{"formula": "AsCuSSi", "sg": "R3m", "case": "mobile holes (h⁺)", "xc": "HSE06 + spin-orbit coupling", "thermopower at room temperature for a doping level of 1e+18 cm⁻³ [μV K⁻¹]": 515, "thermopower at room temperature for a doping level of 1e+19 cm⁻³ [μV K⁻¹]": 318, "thermopower at room temperature for a doping level of 1e+20 cm⁻³ [μV K⁻¹]": 139, "thermopower at room temperature for a doping level of 1e+21 cm⁻³ [μV K⁻¹]": 35}
{"formula": "Pd₅SnTe₂", "sg": "I4/mmm", "xc": "r2SCAN+rVV10", "remark": "metallic, and in good metals electrons carry most of the heat", "B/G": 1.47, "compressional wave velocity [km s⁻¹]": 3.28, "transverse elastic wave velocity vt [km s⁻¹]": 1.96, "average speed of sound [km s⁻¹]": 2.17, "TD [K]": 239, "minimum phonon thermal conductivity [W m-1 K-1]": 0.55}
{"formula": "GdRu3B2", "sg": "P6/mmm", "xc": "DFT-r2SCAN", "maximum local magnetic moment [μ_B]": 7.12, "μ_0M_s [T]": 0.96, "magnitude of the spin polarization at the Fermi level [%]": 18, "energy change from FM to the most stable non-FM ordering [meV per magnetic atom]": 35}
{"formula": "Mg₂Pb₃S₅", "sg": "R3̄m", "xc": "DFT-PBEsol", "frequency of the lowest Γ-point optical mode (negative values denote imaginary frequencies) [cm⁻¹]": 37.17}
{"formula": "La4CuP4O", "sg": "C2/m", "xc": "r2SCAN+rVV10", "heat of formation [eV atom⁻¹]": -1.82}
{"formula": "Co₃FeMnPd₃", "sg": "P4mm", "xc": "MACE-MPA-0 (machine-learned potential)", "average volume per atom [Å³/atom]": 13.3}
{"formula": "In₃IrPtTi₃", "sg": "P6̄", "case": "(0001) face, top layer a half-occupied layer of Ti, then IrPtIn₃", "xc": "DFT-r2SCAN", "out-of-plane displacement of outer titanium atoms (positive away from the slab centre) [Å]": -0.32}
{"formula": "Ba2SrBi2", "sg": "Cmc21", "xc": "r2SCAN+rVV10 and r2SCAN", "highest longitudinal piezoelectric constant e [C/m²]": 0.40, "maximum e31,f of a clamped film [C/m²]": 0.66}
{"formula": "amorphous Si64B36 oxynitride with 56% N", "xc": "r2SCAN with HSE06's shift", "remark": "a learned potential made the glass", "calculated Tauc gap [eV]": 4.959, "refractive index n at λ = 633 nm": 1.716}
{"formula": "Mg₃RhSn", "sg": "Cmcm", "xc": "DFT-r2SCAN", "DOS at the Fermi level (SOC included) [per eV per atom]": 0.40}
{"formula": "columbite-type tin(IV) oxide", "xc": "DFT-HSE06", "calculated lowest direct bandgap [eV]": 3.13, "calculated Eg (with SOC) [eV]": 3.14, "expt.": "SnO2 (Pbcn): band gap 3.74 eV (film, optical transmission)"}
{"formula": "film of Pt (111) on NaBiO₃ (0001)", "xc": "r2SCAN+rVV10", "remark": "this method failed a lab check: work of separation", "interfacial work of separation [J m-2]": 1.29}
{"formula": "InMg₂NbRh₄", "sg": "P4/mmm", "xc": "PET-OMat-S (machine-learned potential)", "frequency of the lowest Γ-point optical mode (negative values denote imaginary frequencies) [cm⁻¹]": 108.9}
{"formula": "BiO₆SbZn₂", "sg": "R3", "xc": "DFT-r2SCAN", "mean phonon frequency ⟨ω⟩ for Bi atoms [cm⁻¹]": 100, "mean phonon frequency ⟨ω⟩ for Zn atoms [cm⁻¹]": 174, "mean phonon frequency ⟨ω⟩ for Sb atoms [cm⁻¹]": 233, "mean phonon frequency ⟨ω⟩ for O atoms [cm⁻¹]": 415}
{"formula": "Y4GaGe3", "sg": "Pmm2", "xc": "DFT-r2SCAN", "average interband contribution to Im(ε) in the 800–2500 nm range": 18}
{"formula": "HfInRu₂", "sg": "P4/mmm", "xc": "DFT-r2SCAN", "density of states at the Fermi level [per eV per atom]": 0.57}
{"formula": "MoRu₂V₅", "sg": "I4/mmm", "xc": "DFT-r2SCAN", "absorption cross section per particle volume (C_abs/V) for a small sphere immersed in water, 400 to 700 nm [μm²/μm³]": 8.1, "absorption cross section per particle volume (C_abs/V) for a small sphere immersed in water, 700 to 1350 nm [μm²/μm³]": 3.2}
{"formula": "GaPuRh", "sg": "P6̄2m", "xc": "DFT-r2SCAN", "average Bader charge of Pu [e]": 1.24, "average Bader charge of Rh [e]": -1.21, "average Bader charge of Ga [e]": -0.03}
{"formula": "BrKO₂Te", "sg": "P2₁/m", "xc": "DFT-r2SCAN", "average volume per atom [Å³/atom]": 23.2}
{"formula": "Mg₂NiO₄", "sg": "Imma", "case": "T = 600 K", "xc": "r2SCAN+U", "κL [W m-1 K-1]": 14, "isotope-pure lattice thermal conductivity (LTC) [W m-1 K-1]": 14, "lattice thermal conductivity including grain-boundary scattering (100 nm grains) [W m-1 K-1]": 9.4, "phonon thermal diffusivity Dph [mm²/s]": 3.7, "isochoric heat capacity Cv [MJ/(m³ K)]": 3.75, "heat-capacity-weighted relative anharmonic linewidth (% of phonon frequency)": 1.6}
{"formula": "chromium gallium carbide", "sg": "C2/m", "xc": "DFT-HSE06", "remark": "doubtful", "heat of formation [eV atom⁻¹]": 0.07}
{"formula": "As₃B₄Bi₃Ga₂", "sg": "P3m1", "case": "at the lattice parameters of Ga₂B₄As₃Sb₃", "xc": "DFT-r2SCAN", "mean nearest-neighbor separation [Å]": 2.226, "mean first-shell distance at the Bi site [Å]": 2.312}
{"formula": "Se₂TeZn₃", "sg": "Cc", "case": "Seᵢ", "xc": "r2SCAN+rVV10 with HSE06 band edges", "ε(+2/+1) − Ev [eV]": 0.16, "Ec − ε(+2/+1) [eV]": 2.11, "ε(+1/0) − Ev [eV]": 0.30, "donor ionization energy (+1/0) [eV]": 1.97, "ε(0/−2) − Ev [eV]": 2.24, "Ec − ε(0/−2) [eV]": 0.03}
{"formula": "BaAg2CrS4", "sg": "I222", "xc": "DFT-r2SCAN", "mean Cr spin magnetic moment including the spin polarization it induces [μ_B]": 2}
{"formula": "pyridine iodine monochloride", "sg": "P1̄", "xc": "r2SCAN+rVV10", "nearest-neighbour bond length d(H–N) [Å]": 1.04, "nearest-neighbour bond length d(C–H) [Å]": 1.08, "distance between nearest carbon atoms [Å]": 1.38, "nearest-neighbour bond length d(C–Cl) [Å]": 1.72, "nearest-neighbour bond length d(H–I) [Å]": 2.51}
{"formula": "ordered Na₁.₅Li₀.₅ThSe₃", "sg": "C2/m", "xc": "DFT-HSE06", "calculated lowest direct bandgap [eV]": 3.11, "calculated Eg (with SOC) [eV]": 3.05, "calculated minimum direct band gap with spin-orbit coupling [eV]": 3.07}
{"formula": "CuO₆SbTi₂", "sg": "Amm2", "xc": "r2SCAN+rVV10", "maximum local magnetic moment [μ_B]": 0.46, "μ_0M_s [T]": 0.06, "magnitude of the spin polarization at the Fermi level [%]": 84, "energy change from FM to the most stable non-FM ordering [meV per magnetic atom]": 21}
{"formula": "P-6m2 MoP(0001) on P63/mmc BaNiO3(10-10)", "xc": "r2SCAN+rVV10", "shortest interatomic distance across the interface [Å]": 1.92, "dipole potential step across the interface [eV]": 1.71}
{"formula": "Ca₅Se₆Sn", "sg": "C2/m", "xc": "r2SCAN+rVV10", "E(VB) − E(VB−1) [eV]": 0.78}
{"formula": "CsDyS₃Zn", "sg": "Cmcm", "xc": "r2SCAN+rVV10", "electric field gradient (EFG) Vzz at cesium nuclei [×10²¹ V/m²]": 6.78, "asymmetry parameter of the electric field gradient at Cs": 0.45, "absolute value of eQV_zz/h at the cesium nucleus [MHz]": 0.562, "position of the highest-frequency peak in the cesium NQR spectrum [MHz]": 0.118, "electric field gradient (EFG) Vzz at zinc nuclei [×10²¹ V/m²]": -4.69, "asymmetry parameter of the electric field gradient at Zn": 0.05}
{"formula": "Cl₅FeGa", "sg": "C2/c", "xc": "DFT-HSE06", "calculated E_gap [eV]": 4.00}
{"formula": "CGa₂NSc₄", "sg": "P3̄m1", "case": "N_Sc⁰ (next to 3 C), 32-atom simulation cell, with respect to the elemental phases", "xc": "SG4", "remark": "doubtful: it includes the strain energy of another functional's geometry", "E_form [eV]": 5.56}